First-principles data

C2H7FeO8P (P21/c, No. 14) | r2SCAN+U+rVV10 | distance to the convex hull: 92 meV/atom | crystal density: 2.56 g cm⁻³
C8H10N2 (P21/c, No. 14), under 4 GPa | r2SCAN+D3(BJ) | cell volume per atom: 7.2 Å³/atom; vs expt.: C8H10N2 (P21/c) at ambient pressure: volume = 9.35 Å³/atom (295 K, diffraction)